We ran SCAN on zinc oxide (F4̄3m) and found that its atomic volume is 12 Å3/atom. When ZnO (P63mc) is measured, the volume is 11.90 Å³/atom (293 K, diffraction). When tungsten mononitride (Pm3̄m) is calculated with r2SCAN meta-GGA, the atomic volume is 11 Å3/atom. In the lab, WN (P-6m2) shows a volume of 10.23 Å³/atom (diffraction). We ran r2SCAN meta-GGA on LiRu₂As (Fm3̄m) and found that its atomic volume is 13 Å3/atom. We ran r2SCAN+rVV10 on LaPaN₂Se (P4mm) and found that its atomic volume is 22 Å3/atom. When TiTaNbC₃ (I4mm) is calculated with DFT (PBEsol), the atomic volume is 11 Å3/atom. When MoCu2Al (F-43m) is calculated with DFT (PBE), the atomic volume is 14 Å3/atom. We ran PET-OMAD-S (machine-learned potential) on 2H-silver gallium oxide and found that its atomic volume is 12 Å3/atom. In experiments on AgGaO2 (Pna21), the volume is 13.59 Å³/atom (293 K, diffraction). When CuSiB₆S₂ (C2/m) is calculated with r2SCAN+rVV10, the atomic volume is 11 Å3/atom. We ran r2SCAN meta-GGA on RaCaSn (Pnma) and found that its atomic volume is 40 Å3/atom. We ran r2SCAN meta-GGA on Yb3SnN (Pm-3m) and found that its atomic volume is 22 Å3/atom. We ran optB86b-vdW on antimony oxysulfide (P4/nmm) and found that its atomic volume is 20 Å3/atom. Experiment gives Sb2OS2 (P-1) a volume of 21.36 Å³/atom (diffraction). When ScGaN2 (R-3m) is calculated with PET-OMAD-S (machine-learned potential), the atomic volume is 10 Å3/atom. We ran r2SCAN meta-GGA on LuUC₂ (R3̄m) and found that its atomic volume is 15 Å3/atom. We ran DFT (PBE) on Sm2MgO2Se2 (P42/nmc) and found that its atomic volume is 21 Å3/atom. When Cd₅S₄Se (Imm2) is calculated with DFT (PBE), the atomic volume is 27 Å3/atom. When SrIrF7 (C2/m) is calculated with r2SCAN meta-GGA, the atomic volume is 15 Å3/atom.